First-principles data

NaGa(NH2)4 (P21/c) | HSE06 hybrid DFT | computed band gap 4.50 eV
BeS5Zn4 (#119) | r2SCAN+rVV10 | net magnetic moment 0.00 μB per atom
TbNiAl2 (Cmcm) | r2SCAN meta-GGA | highest phonon energy 46 meV
Au3Y (#59) | r2SCAN meta-GGA | states at the Fermi level per eV per atom of its element (Y 4d) 0.56 | states at the Fermi level per eV per atom of its element (Au 5d) 0.052
AgBiF2S (#63) | r2SCAN meta-GGA | hole mass (harmonic mean over directions) 1.528 m_e
MgPb3Se2Te2 (#160), -1% biaxial strain parallel to (10-10) | DFT-LDA | energy relative to the unstrained cell 1.526 meV/atom | mean in-plane stress, positive in tension -0.851 GPa
MoO4P (#2) | r2SCAN+U | energy above competing phases 39 meV/atom
bixbyite indium sesquioxide (#206), complex of a substitutional titanium impurity at the indium site and an indium vacancy | HSE06 hybrid DFT (remark: the host may rearrange around Ti_In–v_In(+1)) | transition level above valence band (+1/-2) 1.76 eV | transition level below conduction band (+1/-2) 0.85 eV
Sr3ZnCoO6 (R-3c) | r2SCAN+U | volume 12.9 Å³ per atom [experiment: volume 13.04 Å³/atom (295 K, diffraction)]
InO6RhSr2 (#14) | r2SCAN meta-GGA | Curie Weiss temperature 6.1 K
AsBaK (#216) | CAM-B3LYP | computed smallest direct gap 4.561 eV | shear modulus (Hill average) 13.09 GPa | Young's modulus (Hill average) 33.34 GPa | elastic constant C11 48.02 GPa | elastic constant C12 12.87 GPa | elastic constant C44 10.73 GPa
CaGe2NbO7 (#5) | r2SCAN meta-GGA | field gradient Vzz (Ca) 4.46 ×10²¹ V/m² | field gradient's asymmetry (Ca) 0.70 | quadrupole coupling size (Ca) 4.40 MHz | highest NQR line (Ca) 0.894 MHz | field gradient Vzz (Ge) -6.06 ×10²¹ V/m² | field gradient's asymmetry (Ge) 0.85
Gd3Si5 on Ga2AsP(001) | r2SCAN meta-GGA | interface energy -0.20 J/m²
AgSe4Sn3 (#65) | r2SCAN+rVV10 | absorption of a small sphere in water (400 to 700 nm) 11 μm²/μm³ | absorption of a small sphere in water (700 to 1350 nm) 4.5 μm²/μm³
hafnium dioxide (#29), substitutional aluminum impurity at the hafnium site | HSE06 hybrid DFT (remark: the host may rearrange around Al_Hf(+1)) | transition level above valence band (+1/0) 0.48 eV | transition level below conduction band (+1/0) 5.61 eV
AlAu2Mg6 (#71) | r2SCAN meta-GGA | states at the Fermi level 0.30 per eV per atom
thallous triiodide (#62) | r2SCAN+rVV10 | mean Bader charge (Tl) 0.65 e | mean Bader charge (I) -0.22 e
AlNiRuV (#216) | r2SCAN meta-GGA | plasma frequency 2.09 eV | rms Fermi velocity 3.26 ×10⁵ m/s | resistivity times mean free path 44.2 ×10⁻¹⁶ Ω m² | spin polarisation of current 100 %
butter of antimony (#62) | r2SCAN+rVV10 | electron mass (along b) 0.74 m_e | electron mass (along a) 1.6 m_e | electron mass (along c) 2.1 m_e
arsenic(III) selenide (#12) | r2SCAN+rVV10 | formation energy -0.12 eV per atom [experiment: As2Se3 (P21/c): formation enthalpy -85.9 kJ/mol, or -0.178 eV per atom (at 298 K, by fluorine combustion calorimetry)]
AgNbZn6 (#123) | r2SCAN meta-GGA | bulk modulus 116 GPa
AgAuCuGa (#216) | r2SCAN meta-GGA | interband ε2 (3 eV) 13 | interband ε2 (5 eV) 5.3
Br3La6Os2Pt (#12) | r2SCAN+rVV10 | electrons per atom (filled shells, La 5d) 2.0 | band centre from the Fermi level (filled shells, La 5d) -2.27 eV | electrons per atom (filled shells, La 4f) 0.2 | band centre from the Fermi level (filled shells, La 4f) -2.00 eV | electrons per atom (filled shells, Os 5d) 7.1 | band centre from the Fermi level (filled shells, Os 5d) -1.87 eV
Ca2InF7 (P21/c) | r2SCAN meta-GGA | mean Bader basin volume (Ca) 11.4 Å³ | mean Bader basin volume (In) 10.7 Å³ | mean Bader basin volume (F) 12.9 Å³
Au5Ba12Cu (#12) | r2SCAN+rVV10 | net spin moment (with spin-orbit coupling) 0.43 μB per formula unit
H2ILa (#164), two-dimensional structure, 2 ML | r2SCAN+D3(BJ) | cleavage energy 0.25 J/m²
Au9Ca2Zn3 (#21) | r2SCAN meta-GGA | absorption of a small sphere in water (400 to 700 nm) 23 μm²/μm³ | absorption of a small sphere in water (700 to 1350 nm) 4.1 μm²/μm³
LiO8 (#10), (001) surface plane, outermost layer 2 O, subsurface 2 O | r2SCAN+rVV10 | work function 5.12 eV
CaGeS2 (#26), at T = 300 K | r2SCAN meta-GGA | median free path (heat carriers) 8.7 nm | median speed (heat carriers) 2.5 km/s | median lifetime (heat carriers) 3.5 ps
rutile tin(IV) oxide, complex of a substitutional indium impurity at the tin site and a substitutional indium impurity at the tin site | HSE06 hybrid DFT (remark: shallow levels aren't counted) | highest stable charge 1 e | lowest stable charge -2 e
FrHgSe3Tm (#63) | r2SCAN+rVV10 shifted to the HSE06 gap (remark: 4f levels left out) | computed onset above band gap 0.11 eV | onset of direct absorption at 10 per μm 3.44 eV | direct absorption at 589 nm 0.00 per μm | efficiency of an ideal solar cell 0.5 μm thick by direct absorption 15.1 %
defect chalcopyrite cadmium indium selenide | r2SCAN+rVV10 | energy above hull 0.0 meV/atom | cohesive energy 3.20 eV/atom | density 5.46 g/cm³ [experiment: density 5.54 g/cm³ (β)]